{"formula": "Ba2InSbO6", "sg": "Fm-3m", "xc": "DFT (PBEsol)", "remark": "without LO-TO splitting", "top zone-centre optical mode [1/cm]": 748}
{"formula": "hexagonal InMo3Te3", "sg": "P6_3/m", "xc": "r2SCAN meta-GGA", "crystallographic density Dx [g/cm³]": 7.10, "decomposition energy ΔEd (compound minus competing phases) [meV per atom]": -4, "cohesive energy of the solid [eV per atom]": 4.02}
{"formula": "La2NBr", "sg": "P63/mmc", "xc": "DFT (PBEsol)", "product λ⟨ω²⟩ of EPC constant and mean square phonon frequency [meV²]": 91, "ω_log [meV]": 18.5}
{"formula": "cubic sodium potassium fluorosilicate", "sg": "F-43m", "xc": "r2SCAN+rVV10", "average volume per atom [Å³/atom]": 13.6, "measured": "KNaSiF6 (Pnma): volume 13.94 Å³/atom (diffraction)"}
{"formula": "zinc-blende indium monophosphide", "case": "+2% equibiaxial strain in (111)", "xc": "PW91", "ΔE vs. the undeformed cell [meV per atom]": 8.170, "mean in-plane stress σ∥ (positive = tensile) [GPa]": 2.428}
{"formula": "tetragonal ordered AlP0.5Sb0.5", "sg": "P-4m2", "case": "uniaxial strain ∥ [100]: +2%", "xc": "PBEsol0", "calculated minimum direct band gap [eV]": 1.776}
{"formula": "rhombohedral As2Li4Yb", "sg": "R-3m", "xc": "DFT (PBEsol)", "calculated bandgap energy [eV]": 0.00}
{"formula": "tetragonal Ge2Zr3", "sg": "P4/mbm", "xc": "r2SCAN meta-GGA", "crystallographic density Dx [g/cm³]": 7.13, "decomposition energy ΔEd (compound minus competing phases) [meV per atom]": -4, "cohesive energy of the solid [eV per atom]": 5.85, "total density of states (TDOS) at EF [per eV per atom]": 0.76}
{"formula": "orthorhombic B2BeC2", "sg": "Pmmn", "xc": "r2SCAN+rVV10", "enthalpy of formation [eV per atom]": -0.15}
{"formula": "tetragonal I6K2Pd", "sg": "P4/mnc", "xc": "r2SCAN+rVV10", "enthalpy of formation [eV per atom]": -0.85}
{"formula": "trigonal ordered In0.5Al0.5N", "sg": "P3m1", "xc": "PBEsol on HSE06 bands + SOC", "mean mobility of electrons over crystal directions at 300 K [cm² V⁻¹ s⁻¹]": 898.3, "ab-plane electron mobility μe at T = 300 K [cm² V⁻¹ s⁻¹]": 863.6, "c-axis component of the electron mobility tensor at 300 K [cm² V⁻¹ s⁻¹]": 967.6, "hole mobility at 300 K averaged over x, y and z [cm² V⁻¹ s⁻¹]": 34.57, "mobility of holes parallel to the basal plane at T = 300 K [cm² V⁻¹ s⁻¹]": 44.15, "mobility of holes in the c direction at 300 K [cm² V⁻¹ s⁻¹]": 15.42}
{"formula": "trigonal NiTi2", "sg": "P-3m1", "xc": "r2SCAN meta-GGA", "average volume per atom [Å³/atom]": 14.8, "measured": "NiTi2 (Fd-3m): volume 14.94 Å³/atom (diffraction)"}
{"formula": "Hf2O2(CO3)F2", "sg": "Amm2", "xc": "HSE06, of the electrons alone, at long wavelengths", "birefringence δ": 0.190, "optical index n": 1.552}
{"formula": "tetragonal N8Si5Ti", "sg": "I-4", "xc": "DFT-LDA", "wavenumber of the lowest-lying optical phonon at the Brillouin zone centre (negative if imaginary) [1/cm]": 128.2, "orientationally averaged electronic relative permittivity εr,∞": 5.521, "directionally averaged long-wavelength refractive index": 2.350, "birefringence (ne − no)": 0.051}
{"formula": "tetragonal ordered Sc0.5Al0.5N", "sg": "P4/mmm", "case": "uniaxial strain ∥ [110]: -1%", "xc": "DFT (PBEsol)", "electron effective mass m* [m0]": 0.20}
{"formula": "KI", "sg": "Fm-3m", "case": "at 3 GPa", "xc": "HSE06@PBE", "calculated minimum direct band gap [eV]": 5.371, "measured": "KI (rocksalt, Fm-3m) at ambient pressure: band gap 6.0 eV"}